tetragonal AgHfZr (P4/nmm) | DFT-PBEsol | elastic stiffness c33: 146.7 GPa | elastic stiffness c44: 63.60 GPa | direction-averaged ω_p: 4.177 eV | ω_p (basal plane): 4.426 eV | Drude plasma energy ħω_p along the c axis: 3.627 eV | ρ_0λ averaged over transport directions: 11.97 10⁻¹⁶ Ω m²
tetragonal BiIn2LiSe2 (I-4m2) | DFT (r2SCAN) | elastic stiffness c33: 35.47 GPa | elastic stiffness c44: 20.04 GPa | Poisson's ratio (Voigt–Reuss–Hill average): 0.303 | longitudinal sound velocity v_l (polycrystalline): 3.114 km/s | polycrystalline shear wave velocity: 1.656 km/s | Debye temperature from elastic constants: 177.2 K
hexagonal CaGeIn (P63/mmc) | rev-vdW-DF2 | elastic stiffness c33: 46.79 GPa | elastic stiffness c44: 32.30 GPa | Poisson's ratio (Voigt–Reuss–Hill average): 0.263
corundum-type O3Ti2 | HSEsol | elastic stiffness c33: 310 GPa | elastic stiffness c44: 94.9 GPa | elastic stiffness c66: 106 GPa
Pt3CuAl2 (P3m1) | hybrid DFT (HSE06) | elastic stiffness c33: 315.9 GPa | elastic stiffness c44: 54.13 GPa | Poisson's ratio (Voigt–Reuss–Hill average): 0.368 | longitudinal sound velocity v_l (polycrystalline): 4.223 km/s | polycrystalline shear wave velocity: 1.929 km/s | Debye temperature from elastic constants: 265.2 K
HfZrPtAu (P4mm) | hybrid DFT (HSE06) | elastic stiffness c33: 219.8 GPa | elastic stiffness c44: 86.45 GPa | Poisson's ratio (Voigt–Reuss–Hill average): 0.305 | longitudinal sound velocity v_l (polycrystalline): 4.126 km/s | polycrystalline shear wave velocity: 2.184 km/s | Debye temperature from elastic constants: 272.0 K
tetragonal Rh6SnW (P4/mmm) | DFT-PBEsol | elastic stiffness c33: 389.6 GPa | elastic stiffness c44: 151.6 GPa | Poisson's ratio (Voigt–Reuss–Hill average): 0.275 | longitudinal sound velocity v_l (polycrystalline): 5.825 km/s | polycrystalline shear wave velocity: 3.244 km/s | Debye temperature from elastic constants: 442.2 K
HoMnO3 (P63cm) | HSEsol | elastic stiffness c33: 367 GPa | elastic stiffness c44: 110 GPa | elastic stiffness c66: 63.3 GPa
rhombohedral Ag3PdSr4 (R-3m) | DFT (r2SCAN) | elastic stiffness c33: 56.73 GPa | elastic stiffness c44: 15.69 GPa | Poisson's ratio (Voigt–Reuss–Hill average): 0.305 | longitudinal sound velocity v_l (polycrystalline): 3.119 km/s | polycrystalline shear wave velocity: 1.652 km/s | Debye temperature from elastic constants: 180.1 K
Mg3Al2Si3O12 (Ia-3d) | r²SCANh | elastic stiffness c33: 308 GPa | elastic stiffness c44: 95.1 GPa | elastic stiffness c66: 95.1 GPa [experiment: C44 = 90 GPa (pyrope, garnet, single crystal, 298 K)]
tetragonal Au4Hg2La5Y (I4mm) | DFT-PBEsol | elastic stiffness c33: 89.24 GPa | elastic stiffness c44: 21.32 GPa | Poisson's ratio (Voigt–Reuss–Hill average): 0.375 | longitudinal sound velocity v_l (polycrystalline): 3.030 km/s | polycrystalline shear wave velocity: 1.354 km/s | Debye temperature from elastic constants: 153.6 K
trigonal C6NbTa4V (P-3m1) | DFT-PBEsol | elastic stiffness c33: 570.2 GPa | elastic stiffness c44: 261.4 GPa | Poisson's ratio (Voigt–Reuss–Hill average): 0.227 | longitudinal sound velocity v_l (polycrystalline): 7.165 km/s | polycrystalline shear wave velocity: 4.258 km/s | Debye temperature from elastic constants: 638.7 K
h-LuMnO3 (P63cm) | vdW-DF2 | elastic stiffness c33: 306 GPa | elastic stiffness c44: 91.1 GPa | elastic stiffness c66: 55.4 GPa
tetragonal CeCoIn5 (P4/mmm) | DFT (LDA) | elastic stiffness c33: 152 GPa | elastic stiffness c44: 45.5 GPa | elastic stiffness c66: 53.6 GPa
rock-salt TiC (Fm-3m) | DFT-PBE | elastic stiffness c33: 512 GPa | elastic stiffness c44: 170 GPa | elastic stiffness c66: 170 GPa [experiment: C44 = 175 GPa]
wurtzite InN (P63mc) | HSE06+D3 | elastic stiffness c33: 244 GPa | elastic stiffness c44: 54.5 GPa | elastic stiffness c66: 60.0 GPa [experiment: InN (P63mc): C33 = 265 GPa (film, grazing-incidence inelastic x-ray scattering), C44 = 55 GPa (film, grazing-incidence inelastic x-ray scattering), C66 = 58 GPa (film, grazing-incidence inelastic x-ray scattering)]
hexagonal AsFeHf (P-62m), on the lattice of NbFeAs | DFT (r2SCAN) (remark: doubtful: it relaxed to a cell whose proportions differ from the given one's by over 8%) | elastic stiffness c33: 299.2 GPa | elastic stiffness c44: 129.1 GPa | Poisson's ratio (Voigt–Reuss–Hill average): 0.339 | longitudinal sound velocity v_l (polycrystalline): 5.003 km/s | polycrystalline shear wave velocity: 2.471 km/s | Debye temperature from elastic constants: 338.3 K
rutile O2Ti | B3LYP | elastic stiffness c33: 518 GPa | elastic stiffness c44: 128 GPa | elastic stiffness c66: 229 GPa [experiment: C33 = 480 GPa, C44 = 124.43 GPa (rutile, single crystal, 298 K), C66 = 194.8 GPa (rutile, single crystal, 298 K, adiabatic)]
tetragonal MoTa7 (P4/mmm) | DFT-PBEsol | elastic stiffness c33: 311.0 GPa | elastic stiffness c44: 65.07 GPa | Poisson's ratio (Voigt–Reuss–Hill average): 0.356 | longitudinal sound velocity v_l (polycrystalline): 4.333 km/s | polycrystalline shear wave velocity: 2.047 km/s | Debye temperature from elastic constants: 265.2 K
K2InBiBr6 (R3) | DFT-PBEsol | elastic stiffness c33: 16.92 GPa | elastic stiffness c44: 7.59 GPa | Poisson's ratio (Voigt–Reuss–Hill average): 0.366 | longitudinal sound velocity v_l (polycrystalline): 2.393 km/s | polycrystalline shear wave velocity: 1.100 km/s | Debye temperature from elastic constants: 110.1 K
tetragonal FGeH5Rb2 (I4mm) | DFT-PBEsol | elastic stiffness c33: 24.81 GPa | elastic stiffness c44: 8.83 GPa | Poisson's ratio (Voigt–Reuss–Hill average): 0.287 | longitudinal sound velocity v_l (polycrystalline): 3.034 km/s | polycrystalline shear wave velocity: 1.657 km/s | Debye temperature from elastic constants: 221.9 K
BeCdSiO4 (I-4), on the lattice of BeCdGeO4 | hybrid DFT (HSE06) | elastic stiffness c33: 110.5 GPa | elastic stiffness c44: 69.99 GPa | Poisson's ratio (Voigt–Reuss–Hill average): 0.245 | longitudinal sound velocity v_l (polycrystalline): 6.468 km/s | polycrystalline shear wave velocity: 3.757 km/s | Debye temperature from elastic constants: 540.2 K
B2 NiTi (Pm-3m) | AM05 | elastic stiffness c33: 193 GPa | elastic stiffness c44: 53.3 GPa | elastic stiffness c66: 53.3 GPa [experiment: C44 = 40 GPa (B2)]
Ti3AlC2 (P63/mmc) | vdW-DF2 | elastic stiffness c33: 268 GPa | elastic stiffness c44: 106 GPa | elastic stiffness c66: 124 GPa
trigonal AgF6NaPt (P312) | DFT-PBEsol | elastic stiffness c33: 23.89 GPa | elastic stiffness c44: 6.10 GPa | Poisson's ratio (Voigt–Reuss–Hill average): 0.366 | longitudinal sound velocity v_l (polycrystalline): 2.633 km/s | polycrystalline shear wave velocity: 1.212 km/s | Debye temperature from elastic constants: 163.7 K
monoclinic LiN3 (C2/m) | revPBE+D3 | elastic stiffness c33: 166 GPa | elastic stiffness c44: 3.1 GPa | elastic stiffness c66: 21.2 GPa
Nb2CAs MAX phase (P63/mmc) | DFT-PBE | elastic stiffness c33: 336 GPa | elastic stiffness c44: 164 GPa | elastic stiffness c66: 110 GPa
cubic Ca3Cr2O12Si3 (Ia-3d) | PBE+U | elastic stiffness c33: 274 GPa | elastic stiffness c44: 76.5 GPa | elastic stiffness c66: 76.5 GPa [experiment: C44 = 84 GPa (uvarovite, garnet, single crystal, 298 K)]
dolomite (C2CaMgO6) | r²SCAN0 | elastic stiffness c33: 121 GPa | elastic stiffness c44: 44.6 GPa | elastic stiffness c66: 73.8 GPa [experiment: C33 = 112.8 GPa (ultrasonic), C44 = 39.8 GPa (dolomite, 298 K)]
cubic NiS2 | r²SCAN0 | elastic stiffness c33: 182 GPa | elastic stiffness c44: 70.3 GPa | elastic stiffness c66: 70.3 GPa
orthorhombic Ba4O10Ru3 (Cmce) | DFT-PBEsol | elastic stiffness c33: 163 GPa | elastic stiffness c44: 48.6 GPa | elastic stiffness c66: 42.5 GPa
orthorhombic Ba2Cu4O8Y (Cmmm) | DFT-PBE | elastic stiffness c33: 170 GPa | elastic stiffness c44: 10.8 GPa | elastic stiffness c66: 49.0 GPa